DFT results

compound & space group & system & functional & remark & result & measured \\
\hline
Al2O3 (100) [C2/m]/CaZrO3 (010) [Pnma] interface & - & - & r²SCAN+rVV10 with HSE06 band edges & - & valence offset (film less substrate) 0.14 eV; conduction offset (film less substrate) 1.14 eV & - \\
bowieite (rhodium(III) sulfide) & - & - & MACE-MPA-0 (a learned potential that was trained on PBE), at its own relaxed structure and not DFT's & - & volume 16 Å³/atom & volume = 15.54 Å³/atom (diffraction) \\
K2Li4AsSb & Pmm2 & - & PBEsol & without LO-TO splitting & top optical phonon 433 cm-1 & - \\
ScSbTe3 & Pnma & N_Te, Wyckoff 4c, x = 0.49, y = 0.25, z = 0.62, in the chemical potential limit that most favors the defect & r²SCAN+rVV10 with HSE06 band edges & - & formation energy with Fermi level in mid gap 1.16 eV & - \\
niahite (NH4MnPO4·H2O) & - & - & r²SCAN+U+rVV10 & - & hole mass (along a) 2.9 m_e; hole mass (along c) 31 m_e & - \\
CuNpF6 & P-1 & - & HSE06 & - & calculated least direct gap 3.71 eV & - \\
GaBN2 & Aem2 & - & rSCAN & doubtful: it includes the strain energy of another functional's geometry & energy of formation -0.7 eV/atom & - \\
GaNbO4 (gallium niobate) & Pnc2 & - & PET-OMAD-S (machine-learned potential) & - & lowest optical phonon at the zone centre (negative if imaginary) 113.4 cm⁻¹; mean lattice thermal conductivity at 300 K 4.662 W/(m K); mean lattice thermal conductivity at 300 K with a single isotope of each element 4.670 W/(m K) & - \\
HfZr3Ni2 & P4mm & - & r2SCAN & - & mean Bader basin volume (Hf) 17.8 Å³; mean Bader basin volume (Zr) 17.4 Å³; mean Bader basin volume (Ni) 19.0 Å³ & - \\
Ba3Tb4O9 & P21 & - & r2SCAN & 4f moments left out & net moment 0.0 μB/atom & - \\
CuHg2GaTe4 & I-4 & - & r²SCAN+rVV10 & - & nearest neighbours (Cu–Te) 2.55 Å; nearest neighbours (Ga–Te) 2.64 Å; nearest neighbours (Hg–Te) 2.82 Å & - \\
(10-10)-oriented Ti2NiAl3 surface & P63/mmc & 4.4 Å thick film & r²SCAN+SOC & doubtful & work function 4.2 eV & - \\
Ba2Sn7 & R-3m & - & r2SCAN & - & interband ε2 (3 eV) 10; interband ε2 (5 eV) 3.6 & - \\
Li4Ta3NbO12 & R3 & O vacancy, site 9b at 0.05 0.34 0.61 & HSE06 & further charges may be stable & transition level above valence band (+2/+1) 4.13 eV; transition level below conduction band (+2/+1) 1.06 eV; transition level above valence band (+1/0) 4.51 eV; transition level below conduction band (+1/0) 0.68 eV & - \\
D022 tantalum trialuminide & - & Hg_Al (site 1 of 2), 1/27 substitution & r2SCAN & - & density of states within about 0.4 eV of the Fermi level 0.190 states/eV per atom & - \\
BaMgAlSn2 & I-4m2 & - & r2SCAN & - & interband ε2 (0.5 eV) 29; interband ε2 (0.75 eV) 18; interband ε2 (1 eV) 16; interband ε2 (1.25 eV) 14; interband ε2 (1.5 eV) 17; interband ε2 (2 eV) 23 & - \\
ZnPdF6 & R-3 & - & HSE06 & - & calculated least direct gap 3.87 eV; calculated band gap with spin-orbit coupling 3.86 eV & - \\
Ba2Pd4AuSb3 & P-4m2 & - & r2SCAN & - & plasma frequency 4.00 eV; rms Fermi velocity 5.59 ×10⁵ m/s; resistivity times mean free path 18.1 ×10⁻¹⁶ Ω m²; lowest plasma frequency 2.99 eV; highest plasma frequency 4.41 eV; resistivity times mean free path along best axis 14.7 ×10⁻¹⁶ Ω m² & - \\
(110)-oriented Ni3Cu surface & P4/mmm & 8.7 Å thick film & MEAM (force field) & - & surface energy 1.7 J/m2 & - \\
In2Se3-oct on InSe & - & - & r²SCAN+rVV10 & - & binding energy 12.03 meV/Å²; spacing 3.524 Å; interface dipole 0.123 eV & - \\
Sr4Ag2Ga & R-3m & - & r2SCAN & - & states at the Fermi level 0.62 per eV per atom & - \\
tetragonal perovskite cesium strontium chloride & - & - & PET-OMAD-S (machine-learned potential) & - & volume 34 Å³/atom & - \\
Nb2RuAu & I4/mmm & - & r2SCAN & - & states at the Fermi level per eV per atom of its element (Nb 4d) 0.96; states at the Fermi level per eV per atom of its element (Ru 4d) 0.65; states at the Fermi level per eV per atom of its element (Au 5d) 0.090 & - \\
LuCr4Am3O12 & Pm & - & r²SCAN+U & - & electron mass (along b) 6.7 m_e; electron mass (along a) 7.1 m_e & - \\
Pt5CdP & P4/mmm & - & r2SCAN & - & states at Fermi level with spin-orbit coupling 0.42 per eV per atom & - \\
MnTaO4 & P-1 & - & r²SCAN+U & - & bulk over shear modulus 2.18; longitudinal sound speed 6.17 km/s; transverse sound speed 3.29 km/s; mean sound speed 3.68 km/s; Debye temperature 491 K; minimum lattice thermal conductivity 1.4 W/(m K) & - \\
CoNiRh4 & C2/m & - & r2SCAN & - & energy of formation 0.0 eV/atom & - \\
U2RhIn8 & P4/mmm & - & r2SCAN & - & states at the Fermi level per eV per atom of its element (U 6d) 0.42; states at the Fermi level per eV per atom of its element (U 5f) 0.59; states at the Fermi level per eV per atom of its element (Rh 4d) 0.37; states at the Fermi level per eV per atom of its element (In 5s) 0.044; states at the Fermi level per eV per atom of its element (In 5p) 0.20 & - \\
Pr2TiO5 & Pnma & (110) surface, ending in half a plane of O over Pr, Pr, Ti, 3 O, 3 O, Ti, Pr, Pr, 4 O and Pr, from the bulk band edges & r2SCAN & 4f levels left out & surface electron affinity 2.0 eV & - \\
Sr2Cu4BiSb3 & P-4m2 & - & r2SCAN & - & calculated band gap with spin-orbit coupling 0.00 eV & - \\
Cs4ReO5 & I4 & - & r²SCAN+rVV10 & - & calculated least direct gap 0.84 eV; calculated band gap with spin-orbit coupling 0.70 eV & - \\
Fe3(PO4)4 & P21/c & - & r²SCAN+U & - & density 3.21 g/cm³ & - \\